GGA-PBEsol gives rhombohedral LiPt2Cu (space group R-3m) a 300 K resistivity of 8-nm-wide square nanowires calculated with spin-orbit interaction of 8.1 μΩ cm.
r2SCAN+rVV10 predicts that tetragonal AlS4 (space group I4_1/amd) has a magnetic moment per atom of 0.00 μB per atom.
r²SCAN gives Hf2N2Te (space group P-3m1) a weighted surface energy of the Wulff shape of 0.70 J/m^2, a flatness of the equilibrium crystal habit of 1.21, an elongation of the Wulff shape of 1 and a formation energy of a 5 nm nanoparticle of -1.528 eV/atom.
r²SCAN predicts that Mg2Pd (space group Pnma) has a ΔE_f of -0.52 eV/atom.
DFT-LDA predicts that cubic Mg (space group Im-3m) (remark: doubtful) has a Fermi velocity averaged over the Fermi surface of 11.47 10⁵ m/s.
r²SCAN predicts that rhombohedral TaNb2VC3 (space group R3m) has a density of states N(E) averaged over approximately E_F ± 0.4 eV of 0.396 states/eV per atom.
GGA-PBE gives orthorhombic MoFeSi (space group Cmcm) a volumetric mass density of 8.00 g/cm^3, an energy relative to competing phases of -36 meV atom⁻¹, a crystal binding energy relative to isolated atoms of 5.68 eV/atom and a DOS(E_F) of 0.68 per eV per atom.
HSE predicts that trigonal NaMnSe2 (space group P3m1) has a theoretical energy band gap of 0.00 eV.
r²SCAN gives Rb2ThF6 (space group P-62m) a volumetric mass density of 5.50 g/cm^3 and a crystal binding energy relative to isolated atoms of 5.29 eV/atom.
r²SCAN predicts that InB2N3 (space group P3m1) has an average electron effective mass of 0.34 m_0.
r²SCAN gives Al3P2As (space group I-4m2) (on the lattice of Ga3P2As) a direction-averaged hole mass m_h (harmonic mean) of 0.334 m_0.
r²SCAN predicts that Ta3VCoOs3 (space group R-3m) has a volumetric mass density of 16.67 g/cm^3, a crystal binding energy relative to isolated atoms of 7.51 eV/atom and a DOS(E_F) of 0.50 per eV per atom.
Experimentally, Pt3In (Pm-3m) has a volume of 15.86 Å³/atom (diffraction). r²SCAN gives L12 Pt3In (space group Pm-3m) a volume per atom of 16.2 Å^3/atom.
GGA-PBEsol predicts that tetragonal Pb2ZrSnO6 (space group P4/mmm) (remark: doubtful) has a direction-averaged hole mass m_h (harmonic mean) of 1.661 m_0.
r²SCAN predicts that hexagonal TiTe (space group P6_3/mmc) has a largest site-resolved magnetic moment of 1.33 μB, a J_s of 0.00 T, an absolute value of the spin polarization at E_F of 0.0 % and an energy gain of the FM state over the most stable alternative spin configuration of -89 meV per magnetic atom.
r2SCAN+rVV10 gives orthorhombic CsNiS2 (space group Immm) a volumetric mass density of 3.89 g/cm^3, an energy relative to competing phases of 97 meV atom⁻¹ and a crystal binding energy relative to isolated atoms of 3.77 eV/atom.